Simulation summary

- CuSe2Br (P21/c): r2SCAN+rVV10 enthalpy of formation -0.24 eV/atom
- Ta2Te (P4/nmm, #129): Eliashberg theory (on r2SCAN's linear response, with PBEsol's spin-orbit correction) Sommerfeld coefficient γ (r2SCAN, SOC-corrected where applicable) 11.92 mJ/(mol K²), superconducting transition temperature from anisotropic Eliashberg theory in r2SCAN, including any correction for spin-orbit coupling 7.5 K, λep 0.93, isotropic Eliashberg Tc 6.8 K, superconducting gap variation across the Fermi surface (r2SCAN, SOC-corrected where applicable) 23 %, London magnetic penetration depth of the defect-free crystal (r2SCAN plus any SOC correction) 125 nm
- AsS2Se3Sn6 (C2/m, #12): r2SCAN+rVV10 enthalpy of formation -0.36 eV/atom
- Cu3PSe4 (I-42m, #121), free holes: r2SCAN with spin–orbit coupling (remark: The undoped crystal's own electrons and holes change the coefficient by 10 μV/K or more up to 10¹⁸ per cm³ at 300 K, up to 10¹⁹ at 600 K and up to 10²⁰ at 900 K, and the second set's often at heavier doping and lower temperature too. Those values, of which some even have their sign reversed, hang on the gap, and on giving electrons and holes the same relaxation time. r2SCAN usually makes a gap too narrow. HSE06 gives these bands a gap of 0.89 eV) absolute Seebeck coefficient S(T = 300 K) at doping level N = 1e+18 cm⁻³ 469 μV/K, absolute Seebeck coefficient S(T = 300 K) at doping level N = 1e+19 cm⁻³ 342 μV/K, absolute Seebeck coefficient S(T = 300 K) at doping level N = 1e+20 cm⁻³ 179 μV/K, absolute Seebeck coefficient S(T = 300 K) at doping level N = 1e+21 cm⁻³ 66 μV/K
- Ag3BiO3 (I4_1, #80): DFT-r2SCAN Pugh's ratio B/G 3.44, vl 3.19 km/s, transverse wave speed cT 1.46 km/s, average elastic wave velocity vm 1.65 km/s, Debye temperature (ΘD) 195 K, κL,min 0.54 W/(m K)
- Al2Pd3Y (P6_3/mmc, #194), Co substitutional on Pd (Co_Pd) (4-fold site), 1 of 24 replaced: DFT-PBEsol DOS within ~0.4 eV of EF 0.426 states/eV per atom
- Ga3RuY2 (P6_3/mmc, #194): DFT-r2SCAN modulus of elasticity in shear 62.9 GPa, modulus of elasticity 158 GPa, transverse contraction ratio 0.25, mass density 7.28 g/cm^3, bulk modulus under hydrostatic loading 106 GPa, universal elastic anisotropy (AU) 0.33
- GeO6SbSc (P4_2nm, #102), Zr substitutional on Sc (Zr_Sc), optimal growth conditions for forming the defect: r2SCAN with HSE06 band edges (remark: further charges may be stable) defect formation energy E^f for a mid-gap Fermi level -0.04 eV
- LaPd2Si (Cmcm, #63): DFT-r2SCAN N(EF) 0.59 per eV per atom
- Pb3S5SeSn3 (Cm, #8), under biaxial strain of -1.5% in the (100) plane: DFT-PBEsol computed smallest valence-to-conduction band gap at the same k-point 0.511 eV
- BiITe (P6_3mc, #186): r2SCAN+rVV10 energy above the ground-state hull 0.0 meV atom⁻¹, cohesion energy 2.58 eV/atom, mass density 6.67 g/cm^3, E_form (SOC) -0.334 eV/atom; vs experiment: BiITe (P3m1): density = 6.91 g/cm³, formation enthalpy = -82.58 kJ/mol (298 K, EMF data of Aliev and Babanly 2008)
- F3K2Tl (C2/m, #12): DFT-r2SCAN electron effective mass m* 0.95 m0